Co4 Fe1 La3 O15 Sr2 (R3m) was studied in r2SCAN+U, where its computed Eg equals 0.00 eV.
Within DD-RSH-CAM, Be1 Se1 Te4 Zn4 (Imm2) is found to have a computed Eg of 2.67 eV.
Within hybrid DFT (HSE06), Bi3SbGe2O10 (P1) is found to have a computed Eg of 3.56 eV.
scheelite-type PbWO4 was studied in DFT-PBEsol, where its computed Eg equals 3.16 eV. In the lab, PbWO4 (I41/a) shows a band gap of 4.7 eV (thermoluminescence and photocurrent).
Mg2I3Br (C2/m) was studied in hybrid DFT (HSE06), where its computed Eg equals 4.37 eV.
Al3 In2 P4 Sb1 (Cm) was studied in evGW0@r2SCAN, where its computed Eg equals 1.94 eV.
Within hybrid DFT (HSE06), Hg1 O3 Ti1 (R-3c) is found to have a computed Eg of 2.79 eV.
Mn1 Pt1 Y1 (Pmma) (at the lattice parameters of YNiMn) was studied in hybrid DFT (HSE06), where its computed Eg equals 0.00 eV.
RbNaZnO2 (C2/m) was studied in PBE0, where its computed Eg equals 3.85 eV.
Within PBEsol+U, Bi1 In1 O8 Ta2 (I-4) is found to have a computed Eg of 1.73 eV.
Al3 As4 In1 (P-43m) was studied in DFT (r2SCAN), where its computed Eg equals 1.88 eV.
Within PBE0, Sc3In2Al2N7 (R-3m) (+2% biaxial strain in the (0001) plane) is found to have a computed Eg of 2.48 eV.
Ca1 Co1 O4 Sr1 (P-1) was studied in hybrid DFT (HSE06), where its computed Eg equals 3.14 eV.
PbErCuSe3 (Pnma) was studied in hybrid DFT (HSE06) (remark: 4f levels left out), where its computed Eg equals 2.00 eV.
Al1 As1 Ni1 (F-43m) was studied in hybrid DFT (HSE06), where its computed Eg equals 0.00 eV.
O4 Sn1 Ti1 (Cmmm) was studied in hybrid DFT (HSE06), where its computed Eg equals 3.40 eV.
H1 Li1 Se1 (Cc) ([001] axis strained by +1.6%, remaining dimensions unchanged) was studied in hybrid DFT (HSE06), where its computed Eg equals 3.87 eV.
Within WC, Cl4 Cs2 Yb1 (I4/mmm) is found to have a computed Eg of 0.25 eV.
Sc1 Si2 (Cmcm) (+3% [010]/[100] shear strain) was studied in DFT (LDA), where its computed Eg equals 0.00 eV.
Ca1 Fe3 N3 (P2_1/m) was studied in hybrid DFT (HSE06), where its computed Eg equals 1.04 eV.
K1 La1 S4 Si1 (P2_1/m) was studied in GW (G0W0 from r2SCAN), where its computed Eg equals 4.31 eV.
Bi1 In1 Sc1 (P4/nmm) was studied in DFT (LDA), where its computed Eg equals 0.00 eV.
Within hybrid DFT (HSE06), Cu1 Nb2 O6 (C2) is found to have a computed Eg of 3.15 eV. Experiment gives Cu1 Nb2 O6 (phase not stated) a band gap of 1.9 eV (powder, p-type, solution combustion synthesis, calcined at 600 C).
Cl1 O1 Tl3 (P6_3/mmc) was studied in hybrid DFT (HSE06), where its computed Eg equals 1.99 eV.
Hf2 Ni1 Pt1 (Amm2) was studied in DFT-PBEsol, where its computed Eg equals 0.00 eV.
KLi2VO4 (I-42m) was studied in hybrid DFT (HSE06), where its computed Eg equals 5.49 eV.
Within hybrid DFT (HSE06), Te6 Ti1 V2 (C2/m) is found to have a computed Eg of 0.00 eV.
Ir1 Li1 Si1 Ti1 (F-43m) was studied in DFT (LDA), where its computed Eg equals 0.89 eV.
Within hybrid DFT (HSE06), Cu1 In1 S2 (R3m) is found to have a computed Eg of 0.00 eV. In experiments on Cu1 In1 S2 (chalcopyrite, I-42d), the band gap is 1.53 eV (300 K).
A sheet of Bi1 I1 O1 (ε_biax = +0.75% in plane) was studied in HSE06@PBE, where its computed Eg equals 2.24 eV.
Within hybrid DFT (HSE06), NaCaAsO4 (I-4) is found to have a computed Eg of 5.59 eV.
Within DFT (r2SCAN), WNi14Ge (P4/mmm) is found to have a computed Eg of 0.00 eV.